Simulation summary

formula, space group, case, method, remark, result, measured
ZrGe₂O₆, #162, +2.25% shear strain between [11-20] and [0001], r²SCAN, -, total energy per atom referenced to zero strain 2.481 meV per atom; shear stress σ_s 3.392 GPa, -
VFe, P21/m, -, r2SCAN+SOC, not the ground state; doubtful, net spin moment 0.63 μB per atom, VFe (Pm-3m): saturation moment per atom = 0.41 μB (saturation magnetisation)
MgP4, P41212, -, r2SCAN shifted to the HSE06 gap, -, calculated absorption onset energy minus bandgap 0.02 eV; direct absorption onset at α = 10 μm⁻¹ 2.65 eV; α_dir(589 nm) 0.00 per μm; photovoltaic efficiency limit of a 0.5 μm film from direct optical transitions 19.0 %, -
HfSiO₄, #141, aluminum-fluorine pair (AlSi–FO), HSE, Al_Si–F_O(-2) has rearranged away from the named sites; the host may rearrange around Al_Si–F_O(-2), charge-state transition level (0/2-) referenced to the VBM 6.40 eV; charge-state transition level (0/2-) under the CBM 0.84 eV, -
AgIn₂Te₃I, #1, -, r2SCAN+rVV10, -, incompressibility 24 GPa, -
Li₂CuSbS₄, #7, +1% biaxial strain in the (001) plane, LAK, -, calculated minimum direct band gap 1.326 eV, -
NbGaF₆, #149, "neutral oxygen at an interstitial site (Oᵢ), 24-atom cell, from the pure elements", SevenNet-0 (machine-learned potential), -, ΔE_f -2.48 eV, -
ordered Sr₃.₅Ca₀.₅PtO₆, #155, -, r²SCAN, without LO-TO splitting, ω_max(Γ) 580 cm^-1, -
Ce₂Pt₇Si₄, #62, -, r²SCAN, -, net spin moment 0.00 μB per atom, -
C₃₂H₁₆Cl₂GeN₈, #2, -, r2SCAN+rVV10 shifted to the HSE06 gap, -, refractive index in the long-wavelength limit 2.51; optical permittivity ε_opt 6.29; optical anisotropy Δn in the long-wavelength limit 1.262; birefringence at 589 nm 1.422; direct absorption onset at α = 1 μm⁻¹ 1.33 eV, -
CaNi2P4, Fddd, -, r²SCAN, -, CIELAB lightness L* 69; colour parameter a* 1; b* (CIELAB color) -2; chroma C* 2, -
Na2PtF6, P321, -, r²SCAN, -, total (electronic + ionic) dielectric constant 4.6, -